crystal & space group & system & method & theoretical band gap E$_{g}$ in the photovoltaic cell [eV] & lab value \\
\hline
In$_{4}$AlP$_{5}$ & I$\bar{4}$, #82 & light: lamp, lifetime: 1, gap: HSE06, bands: semilocal & HSE06, with r2SCAN's spin-orbit correction & 1.84 & Al0.2In0.8P (P63mc): band gap 1.8 eV (nanostructure, 300 K, broad cathodoluminescence peak assigned to the shell) \\